Table 6. Ionization energy of some elements
Element	IE (kJ/mol)
polonium (Po)	812
chromium (Cr)	653
magnesium (Mg)	738
osmium (Os)	814
ruthenium (Ru)	710
neodymium (Nd)	533
xenon (Xe)	1170
francium (Fr)	393
astatine (At)	899
lanthanum (La)	538